Calculated properties

## Mg₂Pt₄AlGa₃ (space group C2/c, no. 15)
DFT (r2SCAN) results
atomic volume: 16.7 Å³ per atom

## PbSiGe₂ (space group Pmm2, no. 25), +1.5% biaxial strain in the (001) plane
DFT (PBEsol) results
atomic volume: 26.5 Å³ per atom

## Al₅InSbAs₅ (space group Cm, no. 8)
DFT (r2SCAN) results
atomic volume: 25.5 Å³ per atom

## Zr₂TiC₃ (space group Immm, no. 71)
DFT (r2SCAN) results
atomic volume: 12.2 Å³ per atom

## NaTi₃Ru₂IrAlBi (space group I-4m2, no. 119)
DFT (PBEsol) results
atomic volume: 17.7 Å³ per atom

## K₄Ti₂(O₂)₂F₈·H₂O (space group C2/c, no. 15)
DFT (r2SCAN) results
atomic volume: 14.5 Å³ per atom
experimental value: volume 14.40 Å³/atom (diffraction)

## Nb6MoSn (space group Pm-3)
DFT (r2SCAN) results
atomic volume: 18.1 Å³ per atom

## ZrVBr₆ (space group P-31m, no. 162)
SevenNet-l3i5+D3(BJ) (machine-learned potential) results
atomic volume: 29.8 Å³ per atom

## CsSrFe₂Br₈ (space group P-1, no. 2)
r2SCAN+U+rVV10 results
atomic volume: 36.5 Å³ per atom

## Ge₃Si₂C (space group P3m1, no. 156), +2.4% biaxial strain in the (11-20) plane
PET-OMat-S (machine-learned potential) results
atomic volume: 19.2 Å³ per atom

## Ga4Al2NSb5 (space group P3m1)
DFT (r2SCAN) results
atomic volume: 26.2 Å³ per atom

## BaNiCl₅ (space group Immm, no. 71)
r2SCAN+U+rVV10 results
atomic volume: 24.3 Å³ per atom

## Ag9Zn2Al (space group P4/mmm)
DFT (r2SCAN) results
atomic volume: 16.5 Å³ per atom

## RbMgAgTe₂ (space group I-4m2, no. 119)
SevenNet-l3i5+D3(BJ) (machine-learned potential) results
atomic volume: 30.7 Å³ per atom

## BaMoF6 (space group R-3m)
r2SCAN+rVV10 results
atomic volume: 14.6 Å³ per atom

## tantalum(V) oxide (space group Cmmm, no. 65)
SevenNet-0 (machine-learned potential) results
atomic volume: 14.1 Å³ per atom
experimental value: Ta2O5 (Pmmm): volume 12.73 Å³/atom (diffraction)